First-principles data

## wurtzite gallium mononitride [No. 186], (10-10) facet, 11.0 Å thin film
HSE06@PBE results
calculated smallest direct gap: 2.850 eV
observed: bulk GaN (wurtzite, P63mc): band gap 3.4 eV (optical)

## rock-salt magnesium monosulfide [No. 225], under 5 GPa pressure
HSE06@PBE results
calculated band gap: 4.03 eV

## tetragonal BAl2P2As [No. 119]
revPBE results
hole mass (harmonic mean over directions): 0.298 m_e

## cubic LiPt2 [No. 227]
r²SCAN results
density of states within about 0.2 eV of the Fermi level: 0.351 states/eV per atom
Drude plasma energy (mean over directions): 5.740 eV
resistivity times mean free path, ρλ (mean over directions): 12.52 10⁻¹⁶ Ω m²

## ScNiAs [Pnma]
the RPA on formation and cohesion (on PBEsol's orbitals) results
remark: from grey As
formation energy by the RPA: -1.07 eV per atom

## monoclinic MnHfO4 [No. 13]
r2SCAN+rVV10 results
density: 8.17 g/cm³
energy above competing phases: 49 meV/atom
cohesive energy: 6.51 eV/atom

## trigonal Mg3ICl5 [No. 157]
LDA results
energy of formation: -1.97 eV/atom

## tetragonal VZrTiN3 [No. 107]
GGA-PBEsol results
elastic constant C33: 514.9 GPa
elastic constant C44: 118.9 GPa
Poisson's ratio (Hill average): 0.263
longitudinal speed of sound in a polycrystal: 8.739 km/s
transverse speed of sound in a polycrystal: 4.955 km/s
elastic Debye temperature: 760.4 K

## monoclinic Ca3Al2N4 [No. 14]
HSE results
calculated least direct gap: 3.50 eV

## rock-salt HfC [Fm-3m], -1.5% uniaxial strain along [001]
GGA-PBEsol results
density: 13.07 g/cm³
mean distance to the nearest neighbour: 2.269 Å
shortest distance from C to its first shell of neighbours: 2.269 Å
longest distance from C to its first shell of neighbours: 2.309 Å
mean transverse strain: 0.253 %
observed: unstrained HfC (Fm-3m): density 12.6 g/cm³ (298 K)

## zinc-blende aluminium arsenide [No. 216], (110) in-plane biaxial strain of -2.4%, no out-of-plane cell relaxation
GFN1-xTB (tight binding) results
energy relative to the unstrained cell: 13.04 meV/atom
mean in-plane stress, positive in tension: -4.228 GPa

## B2 ZrRu [No. 221]
r²SCAN results
volume: 17.3 Å³/atom
observed: volume 17.21 Å³/atom (diffraction)

## Zr3Hf [Pm-3m]
revPBE results
bulk modulus: 91 GPa

## cubic caesium auride (CsAu) [No. 221], under 3 GPa pressure
GGA-PBEsol results
shear modulus (Hill average): 10.53 GPa
Young's modulus (Hill average): 28.29 GPa
elastic constant C11: 35.02 GPa
elastic constant C12: 27.53 GPa
elastic constant C44: 20.37 GPa

## A15 Ta3Sn
MS2 results
energy of formation: -0.11 eV/atom

## rhombohedral Li3MgNi4O8 [No. 166]
r²SCAN results
density: 4.95 g/cm³
energy above competing phases: 27 meV/atom
cohesive energy: 4.65 eV/atom
states at Fermi level: 0.13 per eV per atom